Within r2SCAN+rVV10, copper diselenite (C2/c) is found to have a maximum phonon wavenumber of 885 1/cm, a highest long-wavelength LO phonon frequency ωLO of 876 1/cm, a phonon band center of 358 1/cm, an equivalent Debye temperature for the first phonon frequency moment of 687 K, a width of the widest forbidden frequency range between phonon bands of 142 1/cm and a phonon zero-point energy EZP of 66.6 meV atom⁻¹.
When CdSe (P63mc) is measured, the zone-centre LO phonon is 26.1 meV (bulk) and the Debye temperature is 180 K. Within r2SCAN+rVV10, hexagonal cadmium selenide is found to have a maximum phonon wavenumber of 207 1/cm, a highest long-wavelength LO phonon frequency ωLO of 207 1/cm, a phonon band center of 124 1/cm, an equivalent Debye temperature for the first phonon frequency moment of 237 K, a width of the widest forbidden frequency range between phonon bands of 32 1/cm and a phonon zero-point energy EZP of 23.0 meV atom⁻¹.
Within r2SCAN meta-GGA, YSc₂AlS₆ (R3) is found to have a maximum phonon wavenumber of 410 1/cm, a highest long-wavelength LO phonon frequency ωLO of 410 1/cm, a phonon band center of 221 1/cm, an equivalent Debye temperature for the first phonon frequency moment of 423 K, a width of the widest forbidden frequency range between phonon bands of 0 1/cm and a phonon zero-point energy EZP of 41.0 meV atom⁻¹.
trigonal GST-427 was studied in r2SCAN+rVV10 (remark: has imaginary modes; may be too low, without LO-TO splitting), where its maximum phonon wavenumber equals 175 1/cm.
Experiment gives BaGe3 (P63/mmc) a Debye temperature of 205 K (polycrystal, calorimetric, normal-state low-temperature heat capacity). BaGe₃ (P6₃/mmc) was studied in r2SCAN meta-GGA, where its maximum phonon wavenumber equals 244 1/cm, its phonon band center equals 111 1/cm, its equivalent Debye temperature for the first phonon frequency moment equals 214 K, its width of the widest forbidden frequency range between phonon bands equals 50 1/cm, its phonon zero-point energy EZP equals 20.7 meV atom⁻¹ and its cV(298 K) equals 0.273 J/g·K.
CdSnAsP (I2₁2₁2₁) was studied in r2SCAN+rVV10, where its maximum phonon wavenumber equals 336 1/cm, its highest long-wavelength LO phonon frequency ωLO equals 336 1/cm, its phonon band center equals 171 1/cm, its equivalent Debye temperature for the first phonon frequency moment equals 329 K, its width of the widest forbidden frequency range between phonon bands equals 20 1/cm and its phonon zero-point energy EZP equals 31.9 meV atom⁻¹.
TiFe₆Ge₆ (P6/mmm) was studied in r2SCAN meta-GGA (remark: may be too low, without LO-TO splitting), where its maximum phonon wavenumber equals 340 1/cm.